Laboratory data

By experiment, one obtains for KBi2 (Fd-3m, Z = 8, synchrotron powder XRD) a unit cell volume of 857.6 Å³.
Measurements on URu2Si2 (ThCr2Si2 type, I4/mmm, Z = 2) yield a unit cell volume of 163 Å³.
By experiment, one obtains for ReH12C6S3IO (P212121, Z = 4, 293 K, diffraction) a unit cell volume of 1231 Å³.
By experiment, one obtains for UBi (NaCl type, Fm-3m, 8 atoms per cell) a unit cell volume of 257.6 Å³.
Measurements on PuOs2 (Fd-3m, Z = 8, diffraction) yield a unit cell volume of 427 Å³.
By experiment, one obtains for Ce6Mg23C (Fm-3m, 120 atoms per cell, 298 K, diffraction) a unit cell volume of 3071 Å³.
Measurements on SrZn13 (NaZn13 type, Fm-3c, Z = 8) yield a unit cell volume of 1829 Å³.
Measurements on AgH2C2N3 (P-1, Z = 8, 293 K, diffraction) yield a unit cell volume of 782.4 Å³.